crystal & space group & functional & remark & Pugh's ductility index (B/G) & speed of longitudinal sound waves [km/s] & transverse sound velocity [km/s] & average speed of sound [km/s] & characteristic Debye temperature Θ [K] & minimum lattice contribution to the thermal conductivity [W/m·K] & experimental value \\
\hline
MoRh6Zn intermetallic & P4/mmm, No. 123 & DFT-r2SCAN & metallic, and in good metals electrons carry most of the heat & 2.02 & 6.04 & 3.30 & 3.68 & 456 & 1.2 & - \\
rhombohedral DyOF & - & DFT-r2SCAN & - & 2.11 & 5.47 & 2.95 & 3.29 & 417 & 1.1 & - \\
MnPd3Al2 intermetallic & P4/mmm, No. 123 & DFT-r2SCAN & metallic, and in good metals electrons carry most of the heat & 2.91 & 5.23 & 2.54 & 2.85 & 348 & 0.96 & - \\
GdScO3 (gadolinium scandium oxide) & P6_3/mmc, No. 194 & DFT-r2SCAN & - & 2.24 & 6.56 & 3.47 & 3.88 & 480 & 1.3 & GdScO3 (Pnma): longitudinal speed of sound = 6.57 km/s (averaged as for a polycrystal, from the elastic constants), transverse speed of sound = 3.554 km/s \\
ScHfCoNi intermetallic & F-43m, No. 216 & DFT-r2SCAN & metallic, and in good metals electrons carry most of the heat & 1.87 & 4.93 & 2.75 & 3.07 & 364 & 0.92 & - \\
Ta2Nb2In intermetallic & C2/m, No. 12 & DFT-r2SCAN & metallic, and in good metals electrons carry most of the heat & 2.71 & 4.56 & 2.27 & 2.54 & 285 & 0.72 & - \\
KSmF4 (potassium samarium fluoride) & Pnma, No. 62 & DFT-r2SCAN & - & 2.09 & 4.74 & 2.56 & 2.86 & 349 & 0.92 & - \\
Ca3Ga4O9 (calcium gallium oxide) & Cmm2, No. 35 & DFT-r2SCAN & - & 2.36 & 6.19 & 3.22 & 3.60 & 452 & 1.3 & - \\
Ca2Pd4InGe3 (calcium palladium indium germanide) & P-4m2, No. 115 & DFT-r2SCAN & metallic, and in good metals electrons carry most of the heat & 3.71 & 4.26 & 1.90 & 2.14 & 237 & 0.62 & - \\
Sc5In2Te2 (scandium indium telluride) & Cmce, No. 64 & DFT-r2SCAN & metallic, and in good metals electrons carry most of the heat & 1.84 & 4.67 & 2.62 & 2.92 & 301 & 0.66 & - \\
CaLa2Cr2Ti2O12 & C2 & r2SCAN+U & - & 1.93 & 7.77 & 4.30 & 4.79 & 629 & 1.8 & - \\
Mg4In5Ga & P-1 & DFT-r2SCAN & metallic, and in good metals electrons carry most of the heat & 3.01 & 3.55 & 1.70 & 1.92 & 202 & 0.48 & - \\
double perovskite Sr2NiUO6 & - & r2SCAN+U & - & 2.46 & 5.39 & 2.77 & 3.10 & 386 & 1.1 & - \\
HfCoPtZn intermetallic & F-43m, No. 216 & DFT-r2SCAN & metallic, and in good metals electrons carry most of the heat & 2.80 & 4.35 & 2.14 & 2.40 & 289 & 0.79 & - \\
SrRhBN & P4/nmm, No. 129 & DFT-r2SCAN & metallic, and in good metals electrons carry most of the heat & 2.12 & 5.79 & 3.11 & 3.48 & 427 & 1.1 & - \\
La2Ag6Zn intermetallic & P-3m1, No. 164 & DFT-r2SCAN & metallic, and in good metals electrons carry most of the heat & 6.29 & 3.25 & 1.18 & 1.34 & 143 & 0.40 & - \\
La2RuPt intermetallic & P4/mmm, No. 123 & DFT-r2SCAN & metallic, and in good metals electrons carry most of the heat & 4.30 & 3.50 & 1.48 & 1.67 & 174 & 0.44 & - \\
LaIr3Ge2 & P6/mmm & DFT-r2SCAN & metallic, and in good metals electrons carry most of the heat & 1.89 & 4.95 & 2.76 & 3.07 & 351 & 0.86 & - \\
K2CuF4 (potassium copper fluoride) & Cmce, No. 64 & DFT-r2SCAN & - & 2.14 & 4.57 & 2.45 & 2.74 & 327 & 0.85 & K2CuF4 (tetragonal): longitudinal speed of sound = 4.42 km/s (298 K, Hill average of measured single-crystal constants, Brillouin scattering), transverse speed of sound = 2.475 km/s (298 K, Hill average of measured single-crystal constants, Brillouin scattering), Debye temperature = 328.3 K (298 K, from elastic constants, from room-temperature elastic constants, Hill average, Brillouin scattering) \\
NiRh2Pt6 intermetallic & C2/m, No. 12 & DFT-r2SCAN & metallic, and in good metals electrons carry most of the heat & 2.63 & 4.54 & 2.28 & 2.56 & 312 & 0.85 & - \\
Li4RuH6 (lithium ruthenium hydride) & R-3c, No. 167 & DFT-r2SCAN & - & 1.07 & 5.22 & 3.36 & 3.69 & 538 & 1.6 & - \\
Ti2Rh2In3 & R-3m & DFT-r2SCAN & metallic, and in good metals electrons carry most of the heat & 2.91 & 4.59 & 2.23 & 2.50 & 283 & 0.73 & - \\
Sr3Fe2HfO9 (strontium iron hafnium oxide) & P-3m1, No. 164 & r2SCAN+U & metallic, and in good metals electrons carry most of the heat & 1.69 & 6.79 & 3.91 & 4.34 & 561 & 1.5 & - \\
Ba3Fe2IrO9 (barium iron iridium oxide) & P6_3mc, No. 186 & r2SCAN+U & - & 2.04 & 5.45 & 2.96 & 3.31 & 413 & 1.1 & - \\
MgZr2C & P63/mmc & DFT-r2SCAN & metallic, and in good metals electrons carry most of the heat & 3.81 & 5.12 & 2.26 & 2.55 & 284 & 0.75 & - \\
La2Ru12P7 (lanthanum ruthenium phosphide) & P-6, No. 174 & DFT-r2SCAN & metallic, and in good metals electrons carry most of the heat & 2.13 & 6.30 & 3.38 & 3.78 & 460 & 1.2 & - \\
LiC2HO4·H2O & P1, No. 1 & DFT-r2SCAN & - & 1.87 & 5.57 & 3.11 & 3.46 & 493 & 1.5 & - \\
NbNi2Te3 (niobium nickel telluride) & P2_1/m, No. 11 & r2SCAN+rVV10 & metallic, and in good metals electrons carry most of the heat & 1.91 & 2.99 & 1.66 & 1.85 & 194 & 0.44 & - \\
Ba2V3O8(OH) & P2_1/m, No. 11 & r2SCAN+U & - & 2.07 & 5.40 & 2.93 & 3.27 & 406 & 1.1 & - \\
Sc5Zr4Ag intermetallic & P4/mmm, No. 123 & DFT-r2SCAN & metallic, and in good metals electrons carry most of the heat & 2.05 & 4.89 & 2.66 & 2.96 & 310 & 0.70 & - \\
U3VSb5 & P63/mcm & DFT-r2SCAN & metallic, and in good metals electrons carry most of the heat & 1.72 & 3.61 & 2.07 & 2.30 & 232 & 0.50 & - \\
alpha-MnSO4 & - & r2SCAN+U & - & 1.85 & 5.84 & 3.27 & 3.64 & 472 & 1.3 & - \\